Computed values

1. hexagonal PtTi₃N₂ in P6₃/mmc: DFT-HSE06 calculated band gap 0.00 eV
2. tetragonal LiUO₂(AsO₄)·4H₂O in P4/n: r2SCAN+rVV10 field gradient Vzz (As) -0.87 ×10²¹ V/m², field gradient's asymmetry (As) 0.00, quadrupole coupling size (As) 6.58 MHz, highest NQR line (As) 3.29 MHz
3. monoclinic Ta₅Pt in C2/m, (100) in-plane biaxial strain of +1.5%: EAM (force field) (remark: without LO-TO splitting) highest zone-center phonon frequency 158 cm⁻¹
4. film of V₃Sn(110) on SrTiO₃(110): r2SCAN+rVV10 (remark: this method failed a lab check: work of separation) work of separation 2.62 J/m²
5. monoclinic Cu₂HfTeSe₂ in C2/m: DFT-r2SCAN electron mass (along b) 0.33 m_e, electron mass (at 13° from [101]) 1.4 m_e, electron mass (at 23° from c) 2.2 m_e
6. orthorhombic ZrIrZn in Cmcm: DFT-r2SCAN bulk modulus 172 GPa
7. tetragonal yttrium fluorosulfide: MS-B86bl volume 16.6 Å³ per atom [measured: YSF (P63/mmc): volume 19.88 Å³/atom (diffraction)]
8. monoclinic BaSbO₃ in C2/m: DFT-HSE06 density 6.735 g/cm³, mean distance to the nearest neighbour 2.187 Å, lattice constant a 10.36 Å, lattice constant b 5.976 Å, lattice constant c 5.999 Å, β of the conventional cell 125.3 °
9. ZnPu2F8 in C2/m: r2SCAN+U volume 14.7 Å³ per atom
10. rhombohedral As₃Se₂ in R3̄m: PET-OMat-S (machine-learned potential) lowest optical phonon at the zone centre (negative if imaginary) 43.56 cm⁻¹
11. cubic iron(III) fluoride in Fd3̄m: r2SCAN+U shear modulus 38.4 GPa, Young's modulus 94.6 GPa, Poisson ratio 0.23, density 2.69 g/cm³, hydrostatic bulk modulus 58.9 GPa, universal anisotropy index 0.21 [measured: FeF3 (R-3c): bulk modulus 12 GPa (powder, high-pressure energy-dispersive X-ray diffraction); FeF3 (hexagonal): density 3.52 g/cm³]
12. monoclinic V₂Se₉ in C2/c: r2SCAN+rVV10 rms displacement along one axis at 0 K (V) 0.042 Å, rms displacement along one axis at 0 K (Se) 0.047 Å